monoclinic C₁₂H₁₄Br₂I₄N₂Pb (P2₁/c) by HSE06 -> calculated minimum direct band gap 2.84 eV, calculated E_g (with SOC) 2.08 eV, calculated smallest same-k valence-to-conduction gap with SOC 2.08 eV
tetragonal CoAgAsO₄ (I4̄) by HSE06 -> calculated minimum direct band gap 3.23 eV
Na3Bi2Cl9 (P321) by r2SCAN+rVV10 -> calculated minimum direct band gap 3.84 eV, calculated E_g (with SOC) 2.53 eV
rhombohedral AgBiSe2 (R-3m) by HSE06 -> calculated minimum direct band gap 1.40 eV, calculated E_g (with SOC) 0.39 eV, calculated smallest same-k valence-to-conduction gap with SOC 0.96 eV [observed: AgBiSe2 (P-3m1): band gap = 0.6 eV (at an unstated temperature)]
orthorhombic VAlO₃ (Pnma) by HSE06 -> calculated minimum direct band gap 3.37 eV
triclinic TiInPbBr₆ (P1) by HSE06 -> calculated minimum direct band gap 2.22 eV, calculated E_g (with SOC) 2.17 eV
Na2Ca3Br8 (C2/m) by HSE06 -> calculated minimum direct band gap 5.78 eV, calculated E_g (with SOC) 5.65 eV, calculated smallest same-k valence-to-conduction gap with SOC 5.65 eV
NaAg2Cl5 (Cmcm) by r2SCAN+rVV10 -> calculated minimum direct band gap 0.44 eV
Cr9(PO4)8 (P-1) by HSE06 -> calculated minimum direct band gap 0.07 eV
monoclinic NaICl₃ (C2/m) by HSE06 -> calculated minimum direct band gap 2.05 eV, calculated E_g (with SOC) 1.83 eV, calculated smallest same-k valence-to-conduction gap with SOC 1.96 eV
trigonal MnMgTeO₆ (P3̄1c) by HSE06 -> calculated minimum direct band gap 4.02 eV, calculated E_g (with SOC) 3.99 eV
CuFeS2 (I-42d) by HSE06 -> calculated minimum direct band gap 1.71 eV [observed: CuFeS2 (I-42d): smallest direct gap = 0.76 eV (film, spectroscopic ellipsometry)]